Laboratory data

H10C5N2O2 (P212121, Z = 4, diffraction) | measured | cell volume V 691.2 Å³
Hg3S2Cl2 (I213, 28 atoms per cell, diffraction) | measured | cell volume V 716.7 Å³
C7H11 (P21/c, 72 atoms per cell, 173 K, diffraction) | measured | cell volume V 615.4 Å³
AgInSe2 (chalcopyrite, I-42d, Z = 4) | measured | cell volume V 434.6 Å³
Rh2O3 (R-3c, hexagonal axes, Z = 6, powder) | measured | cell volume V 312.1 Å³
Al2PdCl8 (P21/c, 22 atoms per cell, diffraction) | measured | cell volume V 626 Å³
PrOF (rhombohedral, R-3m, hexagonal axes, 18 atoms per cell) | measured | cell volume V 274 Å³
La2Zr2O7 (pyrochlore, Fd-3m, 88 atoms per cell, powder XRD) | measured | cell volume V 1251 Å³